Computed values

When O7Sr3Ta2 (I4/mmm, No. 139) is calculated with r²SCAN, the modulus of rigidity (G) is 77.2 GPa, the tensile modulus is 200 GPa, the Poisson's ratio ν is 0.30, the theoretical density is 7.31 g/cm3, the bulk modulus −V(∂P/∂V) is 164 GPa and the Ranganathan–Ostoja-Starzewski anisotropy index is 0.77. We ran r²SCAN on Nb3Mn (Immm) and found that its modulus of rigidity (G) is 46.8 GPa, its tensile modulus is 125 GPa, its Poisson's ratio ν is 0.33, its theoretical density is 8.21 g/cm3, its bulk modulus −V(∂P/∂V) is 125 GPa and its Ranganathan–Ostoja-Starzewski anisotropy index is 0.35. When BaFeO6Te (P312, No. 149) is calculated with r2SCAN+U, the modulus of rigidity (G) is 39.4 GPa, the tensile modulus is 104 GPa, the Poisson's ratio ν is 0.31, the theoretical density is 5.14 g/cm3, the bulk modulus −V(∂P/∂V) is 88.9 GPa and the Ranganathan–Ostoja-Starzewski anisotropy index is 1.2. When LaNiP2 (I-4m2) is calculated with r²SCAN, the modulus of rigidity (G) is 70.8 GPa, the tensile modulus is 176 GPa, the Poisson's ratio ν is 0.24, the theoretical density is 5.84 g/cm3, the bulk modulus −V(∂P/∂V) is 113 GPa and the Ranganathan–Ostoja-Starzewski anisotropy index is 0.19. When Ir4MgTiZn2 (P4/mmm, No. 123) is calculated with r²SCAN, the modulus of rigidity (G) is 99.5 GPa, the tensile modulus is 259 GPa, the Poisson's ratio ν is 0.30, the theoretical density is 14.4 g/cm3, the bulk modulus −V(∂P/∂V) is 217 GPa and the Ranganathan–Ostoja-Starzewski anisotropy index is 0.39. When AgBiSe2 (Fdd2, No. 43) is calculated with r2SCAN+rVV10, the modulus of rigidity (G) is 17.7 GPa, the tensile modulus is 47.2 GPa, the Poisson's ratio ν is 0.33, the theoretical density is 7.93 g/cm3, the bulk modulus −V(∂P/∂V) is 45.6 GPa and the Ranganathan–Ostoja-Starzewski anisotropy index is 0.40. In the lab, AgBiSe2 (P-3m1) shows a density of 7.95 g/cm³ (300 K, X-ray density). When Cu2NiSc (I4/mmm, No. 139) is calculated with r²SCAN, the modulus of rigidity (G) is 35.2 GPa, the tensile modulus is 97.1 GPa, the Poisson's ratio ν is 0.38, the theoretical density is 7.25 g/cm3, the bulk modulus −V(∂P/∂V) is 134 GPa and the Ranganathan–Ostoja-Starzewski anisotropy index is 3.4. When Br4K2Zn (P21/m, No. 11) is calculated with r2SCAN+rVV10, the modulus of rigidity (G) is 4.8 GPa, the tensile modulus is 12.9 GPa, the Poisson's ratio ν is 0.35, the theoretical density is 3.44 g/cm3, the bulk modulus −V(∂P/∂V) is 14.2 GPa and the Ranganathan–Ostoja-Starzewski anisotropy index is 7.0. When Li2NiS5Sc2 (R-3m, No. 166) is calculated with r²SCAN, the modulus of rigidity (G) is 22 GPa and the tensile modulus is 56 GPa. We ran r²SCAN on GdVO4 (I41/a) and found that its modulus of rigidity (G) is 61.3 GPa, its tensile modulus is 162 GPa, its Poisson's ratio ν is 0.32, its theoretical density is 6.18 g/cm3, its bulk modulus −V(∂P/∂V) is 151 GPa and its Ranganathan–Ostoja-Starzewski anisotropy index is 0.39. Experiment gives GdVO4 (I41/amd) a density of 5.47 g/cm³ (single crystal) and a bulk modulus of 114.6 GPa (powder, ultrasonic measurements). We ran r2SCAN+rVV10 on FOPbS2Sb3Se2 (C2/m, No. 12) and found that its modulus of rigidity (G) is 16 GPa and its tensile modulus is 42 GPa. We ran r²SCAN on Rb2Ti2O5 (Cmce) and found that its modulus of rigidity (G) is 12 GPa and its tensile modulus is 34 GPa.